Simulation summary

CsGdHgSe3 (#63)
functional: r2SCAN0
a-axis length: 4.304 Å
b: 16.055 Å
lattice constant c: 11.188 Å
experiment: a = 4.276, b = 15.877, c = 11.114 Å (153 K, diffraction, on the paper's own axes)

BaY2O4 (#227)
functional: DFT-r2SCAN
a-axis length: 9.956 Å
volumetric mass density: 5.103 g/cm³
⟨dNN⟩: 2.332 Å
average bond length from Ba to its 4 closest atoms: 2.511 Å

MoSi2-type Au2Al
functional: DFT-PBEsol
a-axis length: 3.323 Å
lattice constant c: 8.757 Å
volumetric mass density: 14.46 g/cm³
⟨dNN⟩: 2.721 Å

BaPd2InAl (#67), point defect La_{Ba}, substituted fraction x = 1/6
functional: DFT-r2SCAN
a-axis length: 6.543 Å
b: 6.522 Å
lattice constant c: 10.56 Å
average bond length at the dopant site (17 nearest neighbors): 3.472 Å
lattice volume change on a per-atom basis: -1.337 %

ordered In0.25Al0.75P0.25As0.75 (#6), point defect Si_{P} (site 2 of 2), substituted fraction x = 1/4
functional: DFT-r2SCAN
a-axis length: 8.112 Å
b: 4.026 Å
lattice constant c: 11.61 Å
average bond length at the dopant site (4 nearest neighbors): 2.510 Å
lattice volume change on a per-atom basis: 0.690 %

ordered Hf0.5Zr0.5S1.5Te0.5 (#8), (100)-plane biaxial strain: -1.5%
functional: r2SCAN+D3(BJ)
a-axis length: 14.14 Å
b: 3.678 Å
lattice constant c: 6.346 Å
volumetric mass density: 5.553 g/cm³
⟨dNN⟩: 2.583 Å
shortest S nearest-neighbour distance: 2.506 Å

NaCl-type SrO, uniaxial strain ε = -0.8% along [111]
functional: DFT-r2SCAN
a-axis length: 5.153 Å
volumetric mass density: 5.030 g/cm³
⟨dNN⟩: 2.577 Å
shortest O nearest-neighbour distance: 2.577 Å
maximum distance from O to its first-shell neighbors: 2.577 Å
mean transverse strain ε_trans: 0.206 %
experiment: unstrained SrO (Fm-3m): a = 4.931 Å (diffraction); unstrained SrO (rock-salt, Fm-3m): density = 5.1 g/cm³

CsRbAg6Te4 (C2/m)
functional: DFT-HSE06
a-axis length: 18.04 Å
b: 6.155 Å
lattice constant c: 10.66 Å
volumetric mass density: 4.781 g/cm³
⟨dNN⟩: 2.873 Å
lattice parameter β (conventional cell): 126.1 deg

Ba2AlSnP (P21/m)
functional: DFT-r2SCAN
a-axis length: 7.974 Å
b: 4.613 Å
lattice constant c: 10.10 Å
volumetric mass density: 4.234 g/cm³
⟨dNN⟩: 2.721 Å
lattice parameter β (conventional cell): 107.6 deg

GeSb2Te4 (#160), point defect Mg_{Ge}, x_Mg = 25%
functional: r2SCAN+rVV10
a-axis length: 4.230 Å
lattice constant c: 42.74 Å
average bond length at the dopant site (3 nearest neighbors): 2.849 Å
lattice volume change on a per-atom basis: 0.007 %

bertrandite Be4Si2O7(OH)2
functional: r2SCAN+D4
a-axis length: 8.664 Å
b: 15.118 Å
lattice constant c: 4.547 Å
experiment: a = 8.713, b = 15.268, c = 4.568 Å (diffraction, on the paper's own axes)

β-CdP2 (#96)
functional: DFT-PBEsol
a-axis length: 5.273 Å
lattice constant c: 19.685 Å
experiment: a = 5.29, c = 19.74 Å (tetragonal, ZnP2 type)

NbGaF6, (001) film, about 13 Å thick (on the ordered crystal's own axes)
functional: DFT-PBEsol
a-axis length: 6.346 Å
⟨dNN⟩: 1.970 Å
z_max − z_min of the atomic positions: 12.53 Å

WPt5 (#189), uniaxial strain ε = +1% along [1-100]
functional: DFT-r2SCAN
a-axis length: 4.847 Å
lattice constant c: 4.546 Å
volumetric mass density: 20.96 g/cm³
⟨dNN⟩: 2.751 Å
shortest W nearest-neighbour distance: 2.768 Å
maximum distance from W to its first-shell neighbors: 2.811 Å

V2Pd (#129), at 2 GPa
functional: DFT-r2SCAN
a-axis length: 2.961 Å
lattice constant c: 9.349 Å
volumetric mass density: 8.439 g/cm³
⟨dNN⟩: 2.561 Å
shortest Pd nearest-neighbour distance: 2.575 Å
maximum distance from Pd to its first-shell neighbors: 2.978 Å

Ba2CdTeO6 (R-3), +3.6% biaxial strain in the (0001) plane
functional: DFT-r2SCAN
a-axis length: 6.139 Å
lattice constant c: 14.09 Å
volumetric mass density: 6.613 g/cm³
⟨dNN⟩: 2.169 Å
shortest Ba nearest-neighbour distance: 2.852 Å
maximum distance from Ba to its first-shell neighbors: 3.300 Å

Pb5S2I6 (#12)
functional: HSEsol
a-axis length: 14.402 Å
b: 4.415 Å
lattice constant c: 14.570 Å
lattice parameter β: 98.24 deg
experiment: a = 14.338, b = 4.437, c = 14.552 Å (single crystal, single-crystal X-ray diffraction, on the paper's own axes)

MoRh (#123), (001)-plane biaxial strain: -2.4%
functional: DFT-r2SCAN
a-axis length: 2.662 Å
lattice constant c: 3.975 Å
volumetric mass density: 11.72 g/cm³
⟨dNN⟩: 2.662 Å
shortest Rh nearest-neighbour distance: 2.662 Å
maximum distance from Rh to its first-shell neighbors: 2.738 Å

TaMoSi2C4 (#156), at 6 GPa
functional: DFT-r2SCAN
a-axis length: 3.120 Å
lattice constant c: 10.95 Å
volumetric mass density: 6.852 g/cm³
⟨dNN⟩: 1.935 Å
shortest Mo nearest-neighbour distance: 2.007 Å
maximum distance from Mo to its first-shell neighbors: 2.110 Å

EuBiW2O9 (Pnma)
functional: HSE06+D3
a-axis length: 32.139 Å
b: 5.616 Å
lattice constant c: 3.955 Å
experiment: a = 32.295, b = 5.652, c = 3.985 Å (293 K, diffraction, on the paper's own axes)

NiCoO2 (#166), (0001)-plane biaxial strain: +3.6%
functional: DFT-r2SCAN
a-axis length: 2.891 Å
lattice constant c: 16.47 Å
volumetric mass density: 6.254 g/cm³
⟨dNN⟩: 1.831 Å
shortest O nearest-neighbour distance: 1.803 Å
maximum distance from O to its first-shell neighbors: 1.917 Å

Cs2AgInCl6 double perovskite (Fm-3m)
functional: vdW-DF-cx
a-axis length: 10.419 Å
experiment: a = 10.469 Å (213 K, diffraction)

FeB-type TiSi
functional: DFT-r2SCAN
a-axis length: 6.504 Å
b: 3.635 Å
lattice constant c: 4.987 Å
volumetric mass density: 4.279 g/cm³
⟨dNN⟩: 2.476 Å
shortest interatomic contact: 2.390 Å
experiment: a = 6.55, b = 3.64, c = 4.99 Å (published cell of synthetic TiSi, on the paper's own axes), density = 4.24 g/cm³ (yeite, FeB type, single crystal, calculated from EBSD cell and empirical formula)

TiPdSi (#62)
functional: DFT-PBEsol
a-axis length: 6.285 Å
b: 3.750 Å
lattice constant c: 7.355 Å
volumetric mass density: 6.987 g/cm³
⟨dNN⟩: 2.471 Å
experiment: a = 6.324, b = 3.779, c = 7.394 Å (quoted from experiment, on the paper's own axes)